At the r2SCAN+rVV10 level, AuSbTe (P3m1) shows a formation energy from the elements of -0.08 eV per atom.
At the r2SCAN+rVV10 level, Zr(0001) (P63/mmc)/PbS(111) (Fm-3m) shows a minimum atom–atom distance between film and substrate of 2.51 angstrom.
At the r2SCAN+rVV10 level, Fr2AgNbS4 (Fddd) shows an Ag 4d orbital occupancy per atom of 9.8, an occupied Ag 4d band center relative to the valence band maximum of -3.37 eV, a Nb 4d orbital occupancy per atom of 3.9, a S 3p orbital occupancy per atom of 4.8 and an occupied S 3p band center relative to the valence band maximum of -1.90 eV.
According to GGA-PBEsol, TiNiCu2 (P21/m) (remark: without LO-TO splitting) has an ω_max(Γ) of 288 1/cm.
According to r2SCAN+rVV10, C12H8O3 (P-1) has a m*_DOS (electrons) of 3.1 mₑ, a CB effective density of states at 300 K of 1.4e+20 cm⁻³, an energy of the next conduction band above the lowest one of 0.19 eV, an effective mass of holes of 4.0 mₑ, a m*_DOS,h of 7.3 mₑ and an effective density of states in the valence band at 300 K of 4.9e+20 cm⁻³.
At the r²SCAN level, Al4SiC4 (P63mc) (at p = 3 GPa) shows a cell volume per atom of 11.0 Å³ per atom. Experiment gives Al4SiC4 (P63mc) at ambient pressure a volume of 11.20 Å³/atom (298 K, diffraction).
According to r²SCAN, YbCoGa5 (P4/mmm) has an Yb-projected mean phonon frequency of 120 1/cm, a Co-projected mean phonon frequency of 207 1/cm and a Ga-projected mean phonon frequency of 146 1/cm.
According to r²SCAN, Mg2Pt3Zn4 (C2/m) has a platinum 5d density of states at the Fermi energy per eV per platinum atom of 0.20 and a zinc 3d density of states at the Fermi energy per eV per zinc atom of 0.006.